DFT results

r²SCAN predicts that the rhombohedral Zr₂Hf₂CN₃(112̄0) surface (R3m, No. 160) (8.1 Å film) has a work function of 2.98 eV.

RPBE predicts that the (001) surface of monoclinic CuF2 (P21/c) (7.0 Å film) has a work function of 7.10 eV.

LDA gives the orthorhombic palladium monosilicide(001) surface (9.1 Å film) a work function of 4.91 eV.

PBE gives the tetragonal Si₃C₂Ge(100) surface (I4̄m2, No. 119) (9.8 Å film) a work function of 4.49 eV.

r²SCAN gives the tetragonal AuSrSi(112) surface (I4̄m2, No. 119) a work function of 3.37 eV.

PBE predicts that the monoclinic Ru₂Y₅(001) surface (C2/c, No. 15) (10.7 Å film) has a work function of 2.62 eV.

PBE gives a sheet of Ta₂AgS₄ a work function of 5.68 eV.

RPBE predicts that a sheet of hexagonal niobium diselenide (P6₃/mmc, No. 194) (1 layer) has a work function of 5.43 eV. In the lab, NbSe2 (P63/mmc) shows a work function of 5.9 eV.

PBE predicts that the (101) surface of Th2Au (I4/mcm) has a work function of 3.27 eV.

PBEsol predicts that the (001) surface of RuCoSi2 (P21) (4.6 Å film) has a work function of 4.66 eV.

PBE predicts that the rhombohedral ThYN₂(101̄4) surface (R3̄m, No. 166) has a work function of 1.79 eV.

r²SCAN predicts that the B1 cerium monosulfide(100) surface has a work function of 2.20 eV. In the lab, CeS (phase not stated) shows a work function of 3.95 eV (1700 K, thermionic emission).

PBE gives the cubic PtPdCa₂(110) surface (Fm3̄m, No. 225) a work function of 3.18 eV.

r²SCAN gives the tetragonal CuZr₂Sb₃(001) surface (P4̄m2, No. 115) a work function of 4.66 eV.

LDA predicts that a sheet of trigonal hafnium ditelluride (P3̄m1, No. 164) (4 layers) has a work function of 5.02 eV.

PBEsol predicts that the (111) surface of Nb12AlGe2Te (Fm-3) has a work function of 3.75 eV.

r²SCAN gives the (10-10) surface of SiAl2 (P-3m1) (22.2 Å film) a work function of 4.26 eV.

r²SCAN predicts that the (10-10) surface of MgWN2 (P63/mmc) has a work function of 3.66 eV.

r²SCAN predicts that the tetragonal Al₂ZrMg(111) surface (P4/mmm, No. 123) has a work function of 4.26 eV.

r2SCAN+D3(BJ)-ATM gives the MnP-type palladium monogermanide(001) surface (9.3 Å film) a work function of 4.64 eV.

r²SCAN gives the (010) surface of IrPtGe (Pnma) a work function of 4.97 eV.

LDA predicts that a sheet of YBr (P-3m1) (1 layer) has a work function of 4.75 eV.

PBE gives a (10-10) film of SnAu (about 12 Å thick, with Ag for the outermost Sn) (remark: doubtful) a work function of 4.52 eV.

r²SCAN predicts that the orthorhombic AuSc₂(112) surface (Pnma, No. 62) has a work function of 3.64 eV.

PBEsol gives the tetragonal Mo₂Ti₂CN(100) surface (I4̄m2, No. 119) (4.2 Å film) a work function of 3.98 eV.

PBE gives the tetragonal PdCoFe₂(110) surface (P4/mmm, No. 123) (7.8 Å film) a work function of 4.62 eV.

r²SCAN gives the (211) surface of YCu (Pm-3m) a work function of 3.12 eV.

r2SCAN+rVV10 predicts that the NaCl-type thorium monosulfide(100) surface has a work function of 2.18 eV. Measurements on ThS (Fm-3m) find a work function of 3.4 eV (Richardson constant 100 A/cm2K2).

PBE gives the tetragonal Rh₅ZrBaAs₂(001) surface (P4/mmm, No. 123) a work function of 1.45 eV.

AM05 predicts that the (001) surface of MnP-type NiSi (Pnma) (11.2 Å film) has a work function of 4.28 eV. When NiSi (Pnma) is measured, the work function is 4.84 eV.

PBE predicts that the hexagonal PtBa(101̄2) surface (P6₃/mmc, No. 194) has a work function of 2.50 eV.

optB88-vdW gives a sheet of rhombohedral tantalum disulfide (R3̄m, No. 166) (2 layers) a work function of 5.23 eV. Experiment gives TaS2 (P63/mmc) a work function of 5.6 eV.